First-principles data

## RaPbSeO₆ [P312]
DFT (PBEsol) results
formation enthalpy: -1.30 eV per atom

## potassium cerium erbium sulfide K₂CeEr₂S₆ [C2/m]
r2SCAN+rVV10 results
formation enthalpy: -2.13 eV per atom

## Cu₆AgSn intermetallic [P-6m2]
DFT (r2SCAN) results
formation enthalpy: 0.06 eV per atom

## Pb₀.₂₅Cd₀.₇₅Se [P6₃mc], disordered solid solution
r2SCAN+rVV10 results
remark: The cell didn't keep the structure that is given, since its atoms moved up to 1.0 Å from their sites, so its values are those of a distorted form
formation enthalpy: -0.63 eV per atom

## Ca2Co12Si7 [P-6]
DFT (r2SCAN) results
formation enthalpy: -0.35 eV per atom

## CeAsO₄ [I4₁/amd]
r2SCAN+U results
formation enthalpy: -2.67 eV per atom

## Ti3MoW2Ge2Si [Amm2]
hybrid DFT (HSE06) results
formation enthalpy: -0.48 eV per atom

## Bi₂OSe₂ [P4/nmm]
vdW-DF-cx results
formation enthalpy: -0.68 eV per atom

## rhodium vanadium oxide RhVO₄ [P2₁]
r2SCANh results
formation enthalpy: -1.87 eV per atom

## Sr3Y3MgSe8 [R-3m]
r2SCAN+rVV10 results
formation enthalpy: -2.13 eV per atom

## Ga₅P₄Sb [Cm]
hybrid DFT (HSE06) results
formation enthalpy: -0.43 eV per atom

## aluminum nitride AlN [Fm-3m]
DFT (r2SCAN) results
formation enthalpy: -1.46 eV per atom
measured: AlN (P63mc): formation enthalpy = -318 kJ/mol, or -1.65 eV/atom (298 K, Kubaschewski thermochemical tables)

## gadolinium iron oxide GdFeO₃ [Pnma]
PBE0 results
formation enthalpy: -2.72 eV per atom
measured: formation enthalpy = -1360 kJ/mol (298.15 K, solid-state electrochemical cells and DSC)

## palladium chromium sulfide Pd₃CrS₄ [P-43m]
DFT (r2SCAN) results
formation enthalpy: -0.40 eV per atom

## sodium gold bromide Na₄AuBr₃ [Cmmm]
PET-OMAD-S (machine-learned potential) results
formation enthalpy: -1.20 eV per atom

## barium gold tin antimonide BaAu₄SnSb₂ [P4/mmm]
r2SCAN+rVV10 results
formation enthalpy: -0.38 eV per atom

## HgCdGeO₄ [Cmcm]
DFT (r2SCAN) results
formation enthalpy: -1.28 eV per atom

## Ca2BiS [R-3m]
r2SCAN+rVV10 results
formation enthalpy: -1.62 eV per atom

## antifluorite Na₂O
r2SCAN0 results
formation enthalpy: -1.33 eV per atom
measured: formation enthalpy = -414.22 kJ/mol (298.15 K)

## alpha-SbO₂
BEEF-vdW, with its ensemble's spread results
formation enthalpy: -1.32 eV per atom
measured: formation enthalpy = -907.5 kJ/mol for Sb2O4 (cervantite, 298.15 K)

## titanium platinum silicide Ti₃Pt₂Si [P4/mmm]
DFT (PBEsol) results
formation enthalpy: -0.84 eV per atom

## CsTlTcF6 [P42nm]
DFT (r2SCAN) results
formation enthalpy: -2.55 eV per atom

## RbMn₄(PO₄)₃ [Pnnm]
r2SCAN+U results
formation enthalpy: -2.46 eV per atom

## manganese copper antimonide MnCuSb₂ [Amm2]
DFT (r2SCAN) results
formation enthalpy: 0.03 eV per atom